Mo6SiGe [Pm-3] by LDA -> isotropic aggregate VP 6.788 km/s, isotropic aggregate VS 3.722 km/s, Debye temperature from elastic wave velocities 509.3 K
Hg3Ta2SO4F10 [Fdd2] by r²SCAN, of the electrons alone, at long wavelengths -> optical anisotropy Δn 0.247, optical index n 1.807
Sc3InAlN5 [Cm], (010) surface, 6.7 Å film by GGA-PBEsol -> surface electron affinity (EA) 2.55 eV
CdGd2Sb4 [P-4m2] by r²SCAN -> volumetric mass density 7.62 g cm⁻³, E_hull (compound itself excluded from the hull) 34 meV per atom, atomisation energy per atom 3.53 eV per atom, DOS at EF 0.30 per eV per atom
Ru2TaTi [P4/mmm] by PET-OMat-S (machine-learned potential) -> formation energy -0.53 eV per atom
Ge2P2S6 [Pc] by r²SCAN+rVV10, an upper bound -> E_nonpolar − E_polar 11.4 meV per atom, energy barrier for polarization reversal 51.6 meV per atom
pyrochlore cadmium pyroniobate by r²SCAN -> volumetric mass density 6.19 g cm⁻³, E_hull (compound itself excluded from the hull) 13 meV per atom, atomisation energy per atom 5.52 eV per atom [lab value: density 6.28 g/cm³ (cubic, 298 K)]
AuKTe [R32] by r²SCAN -> volume per atom 33.6 Å^3/atom [lab value: AuKTe (P63/mmc): volume 30.36 Å³/atom (diffraction)]
AlB2N3 [I-4m2] by PBEsol on HSE06 bands + spin-orbit coupling -> 300 K electron mobility averaged over x, y and z 542.5 cm²/Vs, electron mobility (⊥ c, 300 K) 496.2 cm²/Vs, electron mobility along the c axis at room temperature 635.2 cm²/Vs, μh (300 K, directional average) 80.68 cm²/Vs, basal-plane μp at room temperature 87.60 cm²/Vs, μh along c at room temperature 66.84 cm²/Vs
calcium silicon nitride (CaSiN2) [Pna21] by HSE -> theoretical energy band gap 4.87 eV [lab value: CaSiN2 (orthorhombic, Pbca): optical gap 4.16 eV (powder, diffuse reflection spectrum)]
SnGaCaH [P3m1] by GGA-PBE -> volume per atom 20.7 Å^3/atom [lab value: volume 20.68 Å³/atom (diffraction)]
cooperite (platinum(II) sulfide) by GGA-PBEsol (remark: without LO-TO splitting) -> highest optical phonon frequency at Γ 478 cm^-1
PtBaSbH [P3m1] by r²SCAN+rVV10 -> magnetization M 0.00 μ_B/atom
1T-palladium ditelluride by revPBE -> volume per atom 26.2 Å^3/atom [lab value: volume 23.90 Å³/atom (113 K, diffraction)]
CeAlSi2 [P-3m1] by r²SCAN -> volume per atom 20.8 Å^3/atom
MgPt3 [Pm-3m] by r²SCAN -> magnetization M 0.00 μ_B/atom
CuLuSe2 [P3m1] by r²SCAN -> bulk modulus K 71 GPa
ZnCa2N2 [I4/mmm] by TPSS -> volume per atom 16.2 Å^3/atom [lab value: volume 16.26 Å³/atom (diffraction)]
cubic cadmium telluride, +1% (001) biaxial strain, out-of-plane dimension fixed by GLLB-SC -> direction-averaged hole mass mh (harmonic mean) 0.194 m0 [lab value: unstrained CdTe (zincblende, F-43m): hole mass 0.63 m_e (300 K)]
Ti3Sb [Pm-3n] by GGA-PBEsol -> volume per atom 17.1 Å^3/atom [lab value: volume 17.76 Å³/atom (diffraction)]
silica sodalite (SiO2) by r²SCAN -> volumetric mass density 1.68 g cm⁻³, E_hull (compound itself excluded from the hull) 20 meV per atom, atomisation energy per atom 6.45 eV per atom [lab value: SiO2 (amorphous, fused quartz fiber): density 2.2 g/cm³; SiO2 (α): cohesive energy 1851 kJ/mol, or 6.395 eV per atom (0 K, from formation enthalpies)]
Mg3ZnS4 [Pmn21] by r²SCANh -> theoretical energy band gap 4.38 eV
VScH4 [I41/amd] by r²SCAN -> volumetric mass density 3.58 g cm⁻³, E_hull (compound itself excluded from the hull) 29 meV per atom, atomisation energy per atom 3.49 eV per atom, DOS at EF 0.28 per eV per atom
LiBO2 [P21] by r²SCAN -> r2SCAN electronic dielectric constant 2.48
PtTi2Sc [P42/mmc] by r²SCAN (remark: the magnetic order is undecided) -> largest local moment 0.42 Bohr magnetons, Js 0.21 T, absolute spin polarisation at the Fermi level 5 %, min(E_non-FM) − EFM 0.0 meV per magnetic atom
UMnBa2O6 [Fm-3m] by r²SCAN+U -> volume per atom 15.3 Å^3/atom
CdNaP [Pnma] by optB86b-vdW -> magnetization M 0.00 μ_B/atom
GeAs4Te7 [P-3m1] by optB86b-vdW -> formation energy -0.02 eV per atom
AlRu2W [Fm-3m] by PET-MAD-S 1.6 (machine-learned potential) -> arithmetic mean of the Voigt and Reuss shear moduli 83.10 GPa, polycrystalline Young's modulus (Hill) 221.9 GPa, C11 311.4 GPa, C12 180.5 GPa, C44 97.49 GPa, ν (Hill average) 0.335
NbTiCN [Pmm2] by TPSS (remark: doubtful: it includes the strain energy of another functional's geometry) -> formation energy -0.77 eV per atom
PtCa [F-43m] by GGA-PBE -> volumetric mass density 5.75 g cm⁻³, atomisation energy per atom 3.96 eV per atom
Ga5Si11As4 [R3m] by r²SCAN -> formation energy -0.14 eV per atom